Calculated properties

r2SCAN meta-GGA run on tetragonal As2CaHfO8 (space group I-4m2), temperature: 600 K finished: cubic forces at classical thermal displacements percent of harmonic = 20, four phonon percent of heat carrying phonons scattering = 10, tunnelling percent of conductivity = 14
r²SCAN with spin–orbit coupling run on monoclinic C6H14ClNO6 (space group P2_1) finished: valence spin splitting = 0.00 meV, conduction spin splitting = 0.00 meV
r2SCAN meta-GGA run on orthorhombic Au3La3Y2 (space group Immm) finished: wavelength (dip in reflectance) = 650 nm, reflectance (dip in reflectance) = 55 %
GGA-PBEsol run on monoclinic AlGa2InN6Sc2 (space group Pm) finished: formation energy = -0.9 eV/atom
GGA-PBEsol run on TiCo (space group P4/mmm), on the lattice of TiIr finished: net magnetic moment = 0.0 μB/atom
DFT-LDA run on chalcopyrite cadmium germanium diarsenide (space group I-42d), [001], [110] shear strain component = +3.6% finished: energy relative to the unstrained cell = 4.098 meV/atom, shear stress = 1.504 GPa
r2SCAN meta-GGA run on monoclinic Ag5Al2 (space group C2/c) finished: formation energy = 0.0 eV/atom
HSE06 hybrid DFT run on hexagonal Hf3N2Sc (space group P6_3/mmc) finished: calculated band gap = 0.0 eV
r²SCAN+rVV10 run on monoclinic MnSe4Zr (space group C2/m) finished: magnetisation = 0.25 T, spin polarisation at Fermi level = 67 %
r²SCAN+rVV10 run on amorphous Si50B25K25 oxide (remark: a learned potential made the glass) finished: harmonic heat capacity (500 K) = 0.973 J/(g K), harmonic heat capacity (600 K) = 1.03 J/(g K)
r²SCAN+rVV10 run on hexagonal CaCu (space group P6_3/mmc) finished: interband ε2 (0.5 eV) = 58, interband ε2 (0.75 eV) = 34, interband ε2 (1 eV) = 15, interband ε2 (1.25 eV) = 17, interband ε2 (1.5 eV) = 12, interband ε2 (2 eV) = 5.3
r2SCAN meta-GGA run on CaHf4Rh5 (space group P4/mmm) finished: wavelength (dip in reflectance) = 450 nm, reflectance (dip in reflectance) = 33 %
r2SCAN meta-GGA run on ZrGe (space group Fm-3m) finished: mean Bader charge (Zr) = 1.55 e, mean Bader charge (Ge) = -1.55 e
r2SCAN meta-GGA run on tetragonal AgAu2BaGa (space group I-4m2) finished: formation energy = -0.5 eV/atom
PET-MAD-S 1.6 (machine-learned potential) run on tetragonal Ge2HfTa2Zr (space group I4mm) finished: volume = 18 Å³/atom
HSE06 hybrid DFT run on rhombohedral C3In2N6 (space group R-3c), N self-interstitial (remark: further charges may be stable) finished: transition level above valence band (0/-1) = 2.20 eV, transition level below conduction band (0/-1) = 1.17 eV, transition level above valence band (-1/-3) = 3.18 eV, transition level below conduction band (-1/-3) = 0.18 eV
r2SCAN meta-GGA run on orthorhombic AuCuLa2Mg4 (space group Amm2) finished: colour CIELAB (L*) = 86, colour CIELAB (a*) = -1, colour CIELAB (b*) = 1, colour CIELAB (C*) = 1
r2SCAN meta-GGA run on Sr3Ca2Au2 (space group C2/m) finished: volume = 36 Å³/atom
r²SCAN with spin–orbit coupling run on tetragonal copper(I) tetrathiophosphate (space group I-42m), electrons (remark: The undoped crystal's own electrons and holes change the coefficient by 10 μV/K or more up to 10¹⁸ per cm³ at 900 K, and the second set's often at heavier doping and lower temperature too. Those values hang on the gap, and on giving electrons and holes the same relaxation time. r2SCAN usually makes a gap too narrow. HSE06 gives these bands a gap of 2.11 eV) finished: highest power factor over relaxation time (with a coefficient of at least 100 microvolt per K, 300 K) = 6.8 ×10¹⁰ W/(m K² s)
r2SCAN meta-GGA run on orthorhombic AsCeO2Ti (space group Cmcm) finished: site moments (Ce) = 0.75 μB
r²SCAN+rVV10 run on HfSnPt2S8 (space group P2/m), +1% biaxial strain in the (001) plane finished: density of states within about 0.4 eV of the Fermi level = 0.186 states/eV per atom, energy relative to the unstrained cell = 2.517 meV/atom, mean in-plane stress, positive in tension = 1.848 GPa
HSE06 with spin–orbit coupling run on hexagonal aluminium monoselenide (space group P6_3/mmc), holes finished: Seebeck coefficient at 300 K (doping 1e+18 per cm³) = 514 μV/K, Seebeck coefficient at 300 K (doping 1e+19 per cm³) = 317 μV/K, Seebeck coefficient at 300 K (doping 1e+20 per cm³) = 134 μV/K
r²SCAN0 run on caesium silver indium chloride double perovskite finished: volume = 29 Å³/atom; vs lab value: volume = 28.68 Å³/atom (213 K, diffraction)
r2SCAN meta-GGA run on hexagonal GeMn3 finished: rms displacement along one axis at 298 K (Mn) = 0.082 Å, rms displacement along one axis at 298 K (Ge) = 0.075 Å